Formula & Space group & Case & Functional & Remark & Result & expt. \\
\hline
ScHfTi$_2$P$_2$ & I4mm & - & LDA & - & density of states within about 0.2 eV of the Fermi energy 0.739 states/eV per atom & - \\
KFePb$_2$O$_6$ & R3 & - & PBEsol+SOC & not the ground state & density of states within about 0.2 eV of the Fermi energy 0.175 states/eV per atom; maximum local spin moment 2.146 Bohr magnetons; magnitude of the largest atomic orbital magnetic moment 0.005 Bohr magnetons & - \\
(100) SrMg$_2$PtGa surface & I4mm & t$_{film}$ = 4.4 Å & HISS+SOC & doubtful & density of states within about 0.2 eV of the Fermi energy 0.411 states/eV per atom & - \\
La2GaAl2Sb & P-6m2 & - & optB88-vdW & - & density of states within about 0.2 eV of the Fermi energy 0.256 states/eV per atom & - \\
(100) AgCu$_3$ surface & P4/nmm & t$_{film}$ = 8.2 Å & r²SCAN & - & density of states within about 0.2 eV of the Fermi energy 0.316 states/eV per atom & - \\
(0001) Ti$_2$Pt$_3$Zn$_2$ surface & R$\bar{3}$m & t$_{film}$ = 13.2 Å & LDA & - & density of states within about 0.2 eV of the Fermi energy 0.504 states/eV per atom & - \\
IrSn$_2$ & Fm$\bar{3}$m & - & GW (G0W0 from PBEsol) & - & density of states within about 0.2 eV of the Fermi energy 0.457 states/eV per atom; average Fermi velocity 6.917 10⁵ m/s & - \\
(010) MnFeB$_2$ surface & Amm2 & t$_{film}$ = 8.7 Å & r²SCAN & - & density of states within about 0.2 eV of the Fermi energy 0.416 states/eV per atom; electron spin polarization in an energy window around E$_F$ -21.03 %; maximum local spin moment 3.352 Bohr magnetons & - \\
SnZnS$_2$ & - & sheet, double layer, 180° relative rotation, S facing a hollow of the other layer & LDA & - & density of states within about 0.2 eV of the Fermi energy 0.293 states/eV per atom & - \\
(110) ZrPdAg surface & I4mm & t$_{film}$ = 4.9 Å & PBEsol & - & density of states within about 0.2 eV of the Fermi energy 0.823 states/eV per atom & - \\
Fe$_5$Al$_3$ & Cmmm & uniaxial strain ∥ [001]: -0.75% & WC & - & density of states within about 0.2 eV of the Fermi energy 0.925 states/eV per atom; electron spin polarization in an energy window around E$_F$ -35.88 %; maximum local spin moment 1.972 Bohr magnetons & - \\
ZnV$_4$GaC$_2$ & P$\bar{6}$m2 & constrained to the MgV$_4$GaC$_2$ lattice & PBEsol & - & density of states within about 0.2 eV of the Fermi energy 0.525 states/eV per atom & - \\
WC-type WN & - & +4.5% uniaxial deformation along [0001], cell otherwise fixed & HSE06 & - & density of states within about 0.2 eV of the Fermi energy 0.474 states/eV per atom; average Fermi velocity 7.858 10⁵ m/s; strain-induced change in total energy 42.90 meV/atom; longitudinal stress in uniaxial tension (+) or compression (−) 30.55 GPa & - \\
D022 Mn$_3$Ga & I4/mmm & at 4 GPa & PBEsol & - & density of states within about 0.2 eV of the Fermi energy 1.100 states/eV per atom; average Fermi velocity 1.977 10⁵ m/s; electron spin polarization in an energy window around E$_F$ 38.41 %; maximum local spin moment 1.830 Bohr magnetons; enthalpy with the P63/mmc phase taken as zero -6.05 meV/atom & Mn3Ga (I4/mmm) at ambient pressure: ordered moment 3 μB (powder, for Mn, neutron diffraction) \\
CuAl2Se4 & I-42m & - & PBEsol & - & density of states within about 0.2 eV of the Fermi energy 0.520 states/eV per atom; G$_{VRH}$ 19.23 GPa; polycrystalline Young's modulus (Hill) 50.14 GPa; elastic modulus C$_{11}$ 59.31 GPa; elastic modulus C$_{12}$ 42.73 GPa; elastic modulus C$_{13}$ 29.06 GPa & - \\
RhCo$_2$Ir$_2$Al$_5$ & P4/mmm & - & TM & - & density of states within about 0.2 eV of the Fermi energy 0.190 states/eV per atom; electron spin polarization in an energy window around E$_F$ 37.60 %; maximum local spin moment 0.478 Bohr magnetons & - \\